First-principles data

We ran r²SCAN on YB3O6 in Ibam and found that its formation energy is -2.97 eV per atom.
We ran r2SCAN+rVV10 on PtSeS in R3m and found that its formation energy is -0.42 eV per atom.
We ran r²SCAN on Na2Ti6O13 in C2/m and found that its formation energy is -3.16 eV per atom. Measurements on it find a formation enthalpy of -6320 kJ/mol, or -3.12 eV/atom (powder, 298.15 K, hydrofluoric acid solution calorimetry).
When BaSrHf2O6 in I-42m is calculated with HSE, the formation energy is -3.45 eV per atom.
We ran r²SCAN on NaMn3V4O12 in Im-3 and found that its formation energy is -2.44 eV per atom.
We ran r²SCAN on Sc2Rh5GeB2 in P4/mbm and found that its formation energy is -0.92 eV per atom.
We ran r²SCAN on SrZnBi2 in I4/mmm (ISPIN = 1) and found that its formation energy is -0.53 eV per atom.
We ran r2SCAN+rVV10 on Li2SnF6 in R-3 and found that its formation energy is -2.92 eV per atom.
When LaWN3 in Pna21 is calculated with r²SCAN, the formation energy is -1.21 eV per atom.
We ran r²SCAN on Sr2NH in R-3m and found that its formation energy is -0.77 eV per atom.
We ran r²SCAN on SrCaMg2Si2 in P21/m and found that its formation energy is -0.48 eV per atom.
When KHg4As3 in R-3m is calculated with r²SCAN, the formation energy is -0.07 eV per atom.
When TiWRuCu in P4mm is calculated with GGA-PBE (remark: doubtful: it includes the strain energy of another functional's geometry), the formation energy is -0.08 eV per atom.
When GaAsP2O8 in P1 is calculated with r²SCAN, the formation energy is -2.06 eV per atom.
We ran DFT-LDA on TiMoC in I41md and found that its formation energy is -0.44 eV per atom.
We ran AM05 on NbTiCN in P3m1 and found that its formation energy is -0.96 eV per atom.
When K3NaAu2As2 in P21/m is calculated with r2SCAN+rVV10, the formation energy is -0.58 eV per atom.
We ran r²SCAN on KNi2As in P63/mmc and found that its formation energy is -0.22 eV per atom.
We ran vdW-DF-cx on La4O4S3 in Amm2 and found that its formation energy is -3.00 eV per atom.
We ran r²SCAN on LaIrIn5 in P4/mmm and found that its formation energy is -0.53 eV per atom.
We ran r2SCAN+U on YIG (Y3Fe5O12) and found that its formation energy is -2.58 eV per atom. In the lab, it shows a formation enthalpy of -4980 kJ/mol (cubic garnet, powder, 298 K, oxide melt drop solution calorimetry).
When GaBP2 in P3m1 is calculated with GGA-PBE, the formation energy is -0.16 eV per atom.
When HgCdTi2O6 in Pmn21 is calculated with r²SCAN, the formation energy is -2.30 eV per atom.
We ran r2SCAN+rVV10 on ullmannite NiSbS and found that its formation energy is -0.38 eV per atom.